Computed values

NbSe₂Br₂ (C2/m)
functional: DFT-HSE06
calculated band gap: 1.73 eV

Fe8Ni (I4/mmm), (100) surface
functional: DFT-r2SCAN
E_surf: 2.58 J m⁻²

C10H12CoNO7P (P-1)
functional: r²SCAN+rVV10
incompressibility: 28 GPa

Bi7Ta3O18 (C2/m)
functional: DFT-r2SCAN
enthalpy of formation: -2.02 eV per atom

Pt₄PdRh₃ (I4/mmm)
functional: r²SCAN with spin–orbit coupling
μ₀M_spin: 0.44 T

amorphous C₆₆H₃₄ (mass density 2.601 g cm⁻³)
functional: r²SCAN+rVV10
remark: a learned potential made the glass
Young's modulus: 449.494 GPa
mean coordination: 3.688
average bond distance: 1.495 Å
ΔEf: 0.306 eV per atom
pressure: 26.525 GPa

C₁₃H₁₁CoNO₆ (P-1)
functional: r²SCAN+rVV10
E_above_hull: 163 meV atom⁻¹
cohesive energy per atom: 5.22 eV per atom
theoretical density: 1.88 g cm⁻³

CrPO4 (Imma)
functional: r²SCAN+U
Pugh ratio (K/G): 1.56
longitudinal sound velocity: 8.09 km/s
shear wave velocity: 4.76 km/s
mean acoustic wave velocity: 5.27 km/s
Debye temperature: 688 K
theoretical minimum κL: 1.9 W/(m K)

Fe₂BaOS₂ (Pmmn)
functional: DFT-r2SCAN
E_above_hull: 16 meV atom⁻¹
cohesive energy per atom: 4.85 eV per atom
theoretical density: 4.48 g cm⁻³

GdCrCl6 (C2)
functional: r²SCAN+U+rVV10
hole effective mass at 12° from [101]: 1.9 m0
hole effective mass at 10° from [10−1]: 3.8 m0
mh* along b: 35 m0

Ga₂Zr (Cmmm)
functional: DFT-r2SCAN
average volume per atom: 17.7 Å3/atom
experimental value: volume = 17.69 Å³/atom (diffraction)

naldrettite (Pd₂Sb)
functional: HSE06 with spin–orbit coupling
intrinsic a-axis thermopower at 300 K: -2 uV/K
intrinsic a-axis thermopower at 600 K: 0 uV/K
intrinsic a-axis thermopower at 900 K: 5 uV/K
thermopower S (undoped, b direction, 300 K): 1 uV/K
thermopower S (undoped, b direction, 600 K): 6 uV/K
thermopower S (undoped, b direction, 900 K): 14 uV/K